Simulation summary

[r2SCAN+rVV10] Na2CdS2 in P3m1: volume = 21.8 Å³/atom
[HSE06] Nb1 O5 V1 in P4/nmm: volume = 13.4 Å³/atom
[r2SCAN+D3(BJ)] Pt2 S1 Se4 Ta1 Te1 in Cm: volume = 22.1 Å³/atom
[r2SCAN+rVV10] K2PdH6 in Fm-3m: volume = 14.5 Å³/atom
[SevenNet-0 (machine-learned potential)] Cd2 Pb6 S1 Se6 Te1 in I4mm: volume = 29.0 Å³/atom
[r2SCAN+rVV10] La1 Li1 Te1 in P-6m2: volume = 25.4 Å³/atom
[PBEsol] C2 Hf1 Nb3 P2 in P3m1: volume = 13.6 Å³/atom
[r2SCAN] F7 Hf1 Sm1 in P21: volume = 16.1 Å³/atom
[r2SCAN] Al1 H6 La1 in R-3m: volume = 9.7 Å³/atom
[r2SCAN] Rh1 Sb1 Te1 in P213: volume = 22.3 Å³/atom
[r2SCAN+U] Ba1 O11 Ta2 V2 in R-3m: volume = 15.7 Å³/atom
[HSE06] inverse spinel dizinc stannate in Imma: volume = 11.6 Å³/atom
[r2SCAN+D3(BJ)] C14H8Se2 in P21/c, +1% biaxial strain in the (100) plane: volume = 11.7 Å³/atom [lab value: unstrained C14H8Se2 (P21/c): volume = 12.07 Å³/atom (298 K, diffraction)]
[r2SCAN] L12 ScIr3: volume = 15.1 Å³/atom
[PET-MAD-S 1.6 (machine-learned potential)] As1 Cu1 K2 P1 Rb3 in R-3m, R-3m order with 0% unlike pairs: volume = 31.6 Å³/atom
[r2SCAN] Hf4Mo5Mn3 in P-6m2: volume = 17.2 Å³/atom